- BaPt (P6<sub>3</sub>/mmc): GGA-PBEsol V/N 29.2 Å³ per atom [experiment: volume = 30.01 Å³/atom (293 K, diffraction)]
- TiF2 (Fm-3m): MACE-MPA-0 (machine-learned potential) V/N 11.7 Å³ per atom [experiment: volume = 11.42 Å³/atom (diffraction)]
- AlB2-type ZrB<sub>2</sub>: DFT-LDA V/N 9.9 Å³ per atom [experiment: volume = 10.18 Å³/atom (diffraction)]
- NOClF<sub>2</sub> (Pm): r²SCAN V/N 15.9 Å³ per atom